Simulation summary

La3CuAl3Sn2 [P-62m] by r2SCAN => 3p orbital population per Al atom (occupied states) 2.1, centre of gravity of the occupied Al 3p states with respect to the Fermi energy -2.69 eV, 5s orbital population per Sn atom (occupied states) 1.3, centre of gravity of the occupied Sn 5s states with respect to the Fermi energy -7.31 eV, 5p orbital population per Sn atom (occupied states) 2.7, centre of gravity of the occupied Sn 5p states with respect to the Fermi energy -2.06 eV
Hf4GaSnN2 [P-6m2] by r2SCAN (remark: metallic, and in good metals electrons carry most of the heat) => Wiedemann–Franz electronic thermal conductivity at 300 K 30 W m⁻¹ K⁻¹, ratio of bulk modulus to shear modulus 1.71, longitudinal wave speed cL 4.95 km/s, transverse wave speed cT 2.84 km/s, vm 3.15 km/s, Debye characteristic temperature 373 K, κph,min 0.93 W m⁻¹ K⁻¹
r-BN by rev-vdW-DF2 => average volume per atom 8.9 Å³ per atom [observed: BN (F-43m): volume 5.91 Å³/atom (diffraction)]
Bi2FeO7Se2Cl3 [P2_1/m, #11] by r2SCAN+U+rVV10 => band gap pressure coefficient -10.6 meV/GPa, calculated hydrostatic deformation potential of the gap (dE_g/dlnV) 0.48 eV, calculated derivative of the smallest direct gap with respect to ln V 0.39 eV, d ln μ/d ln V of the magnetic moment μ 0.02, inverse volume compressibility 45.3 GPa
LaSr4Te5 [I4/mmm, #139] by r2SCAN+rVV10 => B0 41 GPa
Ta28.57O71.43 glass, interstitial chlorine by HSE06 (remark: this method missed its lab check; a learned potential made the glass) => std. dev. over sites, vertical level vs. VBM, 0 → -1 0.18 eV, std. dev. over sites, vertical level vs. VBM, -1 → 0 0.20 eV
CoSi [Pnma, #62], +0.5% uniaxial strain parallel to [010] by PBEsol => average volume per atom 11.3 Å³ per atom
C in Pt at 700 K by r2SCAN => segregation energy at the most favorable site -0.978 eV, solute relaxation volume 11.180 Å3
AlWS4 [Cmmm, #65], shear strain of +5.4% between the [100] and [001] directions by HSE06 => calculated band gap 0.00 eV
IrNi2CuO6 [R3, #146] by r2SCAN+U => average second-order on-site IFC of Cu atoms 175 N/m, average second-order on-site IFC of Ni atoms 225 N/m, average second-order on-site IFC of Ir atoms 625 N/m, average second-order on-site IFC of O atoms 200 N/m
Co2CuF9 [C2, #5] by r2SCAN+U shifted to the HSE06 gap => n at 589 nm along the indicatrix axis 36° from the crystallographic c axis 1.86, principal refractive index at 589 nm (3° from b) 1.89, n (λ = 589 nm, E at 37° to a) 1.89
Ba2BiInS5 [Cmc21], at 600 K by r2SCAN+rVV10 => 50% thermal conductivity accumulation frequency 33 cm^-1, 90% thermal conductivity accumulation frequency 98 cm^-1
Ni7Ca2 [R-3m, #166] by r2SCAN + spin-orbit coupling => spin part of the magnetisation 0.28 T
InAuK2Cl6 [P1, #1] by r2SCAN+rVV10 => E_hull 60 meV/atom, energy of cohesion 3.17 eV atom⁻¹, density 3.62 g/cm3, energy of formation including the spin-orbit interaction -1.546 eV atom⁻¹
Pd3Ti2 [C2/m, #12] by SG4 => D(E) averaged from about 0.2 eV below to about 0.2 eV above EF 1.029 states/eV per atom
RhGaLi4O6 [C2, #5] by r2SCAN => Ga 4s PDOS at EF (states/eV/Ga atom) 0.017, Ga 4p PDOS at EF (states/eV/Ga atom) 0.018, Rh 4d PDOS at EF (states/eV/Rh atom) 1.40, O 2p PDOS at EF (states/eV/O atom) 0.21
TaIn2AsO8 [Cmmm, #65] by HISS => minimum optical phonon frequency ω_min at the Γ point (imaginary modes negative) -40.12 cm^-1
hexagonal Li2O2 [P6_3/mmc, #194], nitrogen substituting for oxygen by r2SCAN with HSE06 band edges => zero-phonon line energy E_ZPL for capture of a hole by the defect with charge -1 3.13 eV, dFC (hole capture, initial charge state -1) 1.52 eV, ⟨ħω⟩ (h⁺ capture, initial q = -1) 77 meV, Huang–Rhys factor (lower bound) for hole capture in the -1 charge state 19.7, classical barrier for nonradiative hole capture in charge state -1 0.42 eV, vertical emission energy for radiative hole capture by the -1 state 1.61 eV
CrNa3O4 [P2_1, #4] by HSE06 => max. abs. magnetic moment per Cr atom (within atomic spheres) 0.78 μB
SnBe2GeAs4 [I-4, #82], oxygen substituting for arsenic, at the allowed chemical potentials that minimize its formation energy by r2SCAN with HSE06 band edges => defect formation energy with EF halfway between the VBM and CBM 3.29 eV
TiY2S5 [Pnma, #62] by r2SCAN => B0 91 GPa
Co5Mn2SiB2 [P4/mbm, #127] by r2SCAN => formation energy -0.35 eV atom⁻¹
PtNiAgAl3 [P4mm], on the lattice of PtNiCuAl3 by PBEsol => minimum optical phonon frequency ω_min at the Γ point (imaginary modes negative) 85.49 cm^-1
VMoCr2C2 [Pm] by HSE03 => calculated band gap 0.00 eV